Formula & Symmetry & System & Method & Result & experiment \\
\hline
Y$_{2}$O$_{3}$ & P$\bar{3}$m1 & lattice fixed to that of La$_{2}$O$_{3}$ & GW (G₀W₀@PBE) & calculated bandgap energy 4.82 eV & unstrained Y2O3 (bixbyite, Ia-3): band gap 5.5 eV \\
Ba incorporated in a 25-nanometer Ga$_{24}$In$_{12}$N$_{36}$ film & - & - & VASP (PBE+U) & defect level above the VBM 0.9872 eV; nonradiative electron capture barrier 0.228 eV; log10 of the SRH recombination lifetime -7.19 s; internal quantum efficiency at 1000 A/cm² 57.4 % & - \\